First-principles data

| crystal | symmetry | system | experiment | theory | remark | result |
|---|---|---|---|---|---|---|
| hafnium tin sulfide (Hf3Sn2S8) | C2/m | (100) face, outermost layer Sn, subsurface 4 S, from the bulk band edges | - | HSE | - | surface electron affinity 3.94 eV |
| tetragonal ErLiO2(101) | - | outermost layer Li, subsurface O, from the bulk band edges | - | HSE | 4f levels left out | surface electron affinity 0.66 eV |
| cesium gadolinium sulfide (CsGdS2) | R-3m | (0001) face, outermost layer a half-occupied layer of Cs, subsurface S, from the bulk band edges | - | r²SCAN+rVV10 | - | surface electron affinity -0.48 eV |
| indium selenide (In7Se10) | R32 | (11-20) face, outermost layer Se, subsurface 2 Se, from the bulk band edges | - | r²SCAN+rVV10 | - | surface electron affinity 4.49 eV |
| tungstenite (S2W) | P63/mmc | (0001) face, outermost layer S, subsurface W, from the bulk band edges | S2W (R3m): surface electron affinity 3.62 eV (film, 1 layer, inverse photoemission with UPS) | HSE | - | surface electron affinity 3.89 eV |
| yttrium nickel arsenide (Y2NiAs2) | P63/mmc | (11-20) face, 4.0 Å film | - | HSE03 | - | surface electron affinity 3.33 eV |
| cadmium beryllium telluride (Cd3BeTe4) | P-43m | (110) face, outermost layer CdBeTe2, subsurface Te, from the bulk band edges | - | r²SCAN+rVV10 | - | surface electron affinity 3.89 eV |
| F6GeSr(11-20) | R-3m | 7.1 Å film | - | HSEsol | - | surface electron affinity 2.79 eV |
| Sr2AlMoO6 | I4/mmm | (101) surface, ending in half a plane of Al over SrO3, from the bulk band edges | - | HSE | - | surface electron affinity 3.29 eV |
| cadmium zinc tungsten oxide (Cd2ZnWO6) | P21/c | (010) face, 5.5 Å film | - | HSE | - | surface electron affinity 3.64 eV |
| CdSSeZn(11-20) | R3m | outermost layer CdSSeZn, subsurface CdSSeZn, from the bulk band edges | - | r²SCAN | - | surface electron affinity 4.50 eV |
| KNbS2 | P63/mmc | (0001) surface, ending in half a plane of K over S, from the bulk band edges | - | HSE | - | surface electron affinity 0.65 eV |
| InCrF6 | R-3 | (10-14) surface, ending in F over F and InCrF2, from the bulk band edges | - | r²SCAN+U | - | surface electron affinity 5.51 eV |
| palladium phosphide (PdP2) | C2/c | (110) face, outermost layer Pd, subsurface P, from the bulk band edges | - | r²SCAN | - | surface electron affinity 4.01 eV |
| huntite-type B4Ga3O12Y(01-12) | R32 | outermost layer O, subsurface GaBO (out of YGaB2O2), O and O, from the bulk band edges | - | r²SCAN | - | surface electron affinity 2.15 eV |
| HgZnS2 | Pmc21 | (100) surface, ending in ZnS over HgS, from the bulk band edges | - | r²SCAN | - | surface electron affinity 5.01 eV |
| copper iron indium selenide (CuFe2InSe4) | I-42m | (112) face, outermost layer 3 Se, subsurface Se, from the bulk band edges | - | HSE | - | surface electron affinity 4.64 eV |
| GeLi2S4Sr(100) | I-42m | 16.3 Å film | - | SOGGA | - | surface electron affinity 4.16 eV |
| Na2S2O6·2H2O(001) | Pnma | outermost layer 2 H, subsurface O, from the bulk band edges | - | r²SCAN | - | surface electron affinity 1.30 eV |
| cesium niobium chloride (Cs3Nb2Cl9) | P63/mmc | (10-10) face, outermost layer a half-occupied layer of CsCl, subsurface 2 Cl, CsNb, Cl, 2 Cl, Cl, CsNb, 2 Cl and CsCl, from the bulk band edges | - | HSE | - | surface electron affinity 3.22 eV |
| Hf3S9TeZr2 | Cm | 2D form, 2 layers | - | rVV10 | doubtful | surface electron affinity 5.23 eV |
| Ge2PtSe2Te2 | - | Ga on the Ge site (GaGe) in a sheet, 1 in 10 | - | HSE | doubtful | electron affinity 5.60 eV |
| AuLaOSe(111) | Cmme | outermost layer a half-occupied layer of Au, subsurface Se, from the bulk band edges | - | HSE | - | surface electron affinity 3.81 eV |
| zirconium selenide (ZrSe3) | P21/m | (100) face, outermost layer Se, subsurface Se and Zr, from the bulk band edges | - | r²SCAN+rVV10 | - | surface electron affinity 4.63 eV |